[r²SCAN] tetragonal BaRh2GaP (space group I4mm): average Ba Bader charge = 1.30 e, average Rh Bader charge = -0.44 e, average Ga Bader charge = 0.02 e, average P Bader charge = -0.45 e
[r²SCAN] orthorhombic ZrPd2Si2 (space group Cmc21): rigidity modulus = 68.5 GPa, elastic modulus = 181 GPa, Poisson's coefficient ν = 0.32, density = 7.56 g cm⁻³, modulus of hydrostatic compression = 171 GPa, universal elastic anisotropy index = 0.15
[r²SCAN] orthorhombic Mg3Se2S (space group Immm): single-crystal elastic constant C11 = 139 GPa, single-crystal elastic constant C12 = 39.1 GPa, single-crystal elastic constant C13 = 33.2 GPa, single-crystal elastic constant C22 = 131 GPa, single-crystal elastic constant C23 = 39.4 GPa, single-crystal elastic constant C33 = 137 GPa
[r²SCAN] rhombohedral Rb3PO3S (space group R3c): sulfur 3p occupation number per atom = 5.0, normalized first moment of the occupied S 3p projected density of states about the VBM = -0.73 eV
[r²SCAN] monoclinic Rb5SbO5 (space group C2): rigidity modulus = 12.1 GPa, elastic modulus = 32.0 GPa, Poisson's coefficient ν = 0.32, density = 4.42 g cm⁻³, modulus of hydrostatic compression = 28.5 GPa, universal elastic anisotropy index = 1.6
[rVV10] HoAu3 (space group Pmmn): a-axis lattice constant = 5.080 Å, lattice parameter b = 6.255 Å, lattice parameter c = 5.177 Å; vs measured: a = 4.966, b = 6.06, c = 5.086 Å (diffraction, on the paper's own axes)
[r2SCAN+rVV10] trigonal CuTa2S4 (space group P3m1): unscreened free-carrier plasma energy ħω_p = 2.55 eV, minimum unscreened plasma energy over polarizations = 0.42 eV, lowest plasmon energy = 0.92 eV, transparency window width above the plasmon energy = 0.88 eV, solar absorptance of an opaque sample = 67 %, luminous transmittance of a 10 nm thick film = 46 %
[derived from diffusion Monte Carlo on cohesion (with LDA's fixed nodes) and from the RPA on formation and cohesion (on r2SCAN's orbitals)] rhombohedral B2O2S (space group R32): cohesive energy missed by the RPA = 0.38 eV/atom
[HSE12s] trigonal Co3Ag2Ru3 (space group P3m1) (remark: not the ground state): density of states within about 0.2 eV of the Fermi energy = 0.429 states/eV per atom, spin polarization near the Fermi level = -28.74 %, largest local magnetic moment (spin contribution) = 2.534 Bohr magnetons
[r²SCAN] monoclinic Ag3F (space group P21/m): rigidity modulus = 19.6 GPa, elastic modulus = 54.7 GPa, Poisson's coefficient ν = 0.40, density = 9.19 g cm⁻³, modulus of hydrostatic compression = 87.4 GPa, universal elastic anisotropy index = 0.96
[PBEsol] SrCaBr2 (space group R-3m), -1.5% uniaxial strain along [1-100]: density of states within about 0.2 eV of the Fermi energy = 0.610 states/eV per atom, mean Fermi velocity ⟨v_F⟩ = 3.373 10⁵ m/s, elastic strain energy = 0.474 meV atom⁻¹, tension-positive uniaxial stress = -0.265 GPa
[r2SCAN+rVV10 with HSE06 band edges] AgMg(110) on HfO2(−111) (baddeleyite structure): Schottky barrier Φ_n = 1.51 eV
[r²SCAN] tetragonal Zr2VSi (space group P4/nmm) (remark: the magnetic order is undecided): largest site-resolved magnetic moment = 0.34 Bohr magnetons, μ_0M = 0.00 T, absolute spin polarisation at the Fermi level = 0.00 %, energy change from FM to the most stable non-FM ordering = 0.0 meV per magnetic atom
[r²SCAN] tetragonal Sr2MgIr4Ga3 (space group P-4m2): V_zz at the Sr nucleus = -0.46 ×10²¹ V/m², Sr quadrupolar asymmetry parameter η_Q = 0.18, magnitude of the Sr quadrupole coupling constant = 3.40 MHz, position of the highest-frequency peak in the strontium NQR spectrum = 0.566 MHz, V_zz at the Mg nucleus = 0.24 ×10²¹ V/m², Mg quadrupolar asymmetry parameter η_Q = 0.00
[PBEsol] orthorhombic YIn2Ga2N5 (space group Imm2): min. optical phonon freq. at Γ (imag. as negative) = 67.25 cm-1
[r2SCAN+rVV10] K4H2S (space group I41/amd): energy separation between the two highest valence bands = 0.00 eV
[r2SCAN+U] tetragonal MgNiO2 (space group P4/mmm), temperature: 300, grain: 20: r2SCAN+U BTE 4ph share of heat-carrying phonon scattering at T = 300 K = 7.5 %, Λ_50 (r2SCAN+U phonon BTE, 300 K) = 276.3 nm
[r²SCAN] monoclinic InTiS2 (space group C2/m): L* value = 72, a* = -1, b* coordinate in CIELAB colour space = 5, chroma in the CIE L*a*b* colour space = 5
[r²SCAN] monoclinic CaMgSi2O6 (space group C2/c): hull distance = 80 meV atom⁻¹, E_coh = 6.13 eV/atom, density = 2.88 g cm⁻³; vs measured: density = 3.3 g/cm³ (diopside, monoclinic)
[r²SCAN] monoclinic ordered Ba0.3Ca0.7 (space group C2/m): single-crystal elastic constant C44 = 13.1 GPa, single-crystal elastic constant C55 = 12.7 GPa, single-crystal elastic constant C66 = 15.1 GPa, single-crystal elastic constant C15 = -4.0 GPa, single-crystal elastic constant C25 = 1.2 GPa, single-crystal elastic constant C35 = 3.1 GPa
[r2SCAN+SOC] monoclinic LaZrTaN3 (space group P21/m), C_N (4-fold site), 1 in every 12 substituted (remark: doubtful: it includes the strain energy of another functional's geometry): substitution energy E_sub = 2.24 eV
[HSE06+SOC] rhombohedral BaMg2(PO4)2 (space group R-3), conduction-band electrons: thermoelectric power (TEP) at 300 K with doping of 1e+18 per cubic centimetre = -386 μV/K, thermoelectric power (TEP) at 300 K with doping of 1e+19 per cubic centimetre = -197 μV/K, thermoelectric power (TEP) at 300 K with doping of 1e+20 per cubic centimetre = -60 μV/K
[r2SCAN+U] BiMg2FeO6 (space group R3): minimum iron–oxygen bond distance d_min = 1.97 Å, minimum magnesium–oxygen bond distance d_min = 2.03 Å, minimum bismuth–oxygen bond distance d_min = 2.07 Å
[r²SCAN] ferroelectric NaNO2: nitrogen 2p occupation number per atom = 2.5, normalized first moment of the occupied N 2p projected density of states about the VBM = -5.84 eV, oxygen 2p occupation number per atom = 4.5, normalized first moment of the occupied O 2p projected density of states about the VBM = -3.63 eV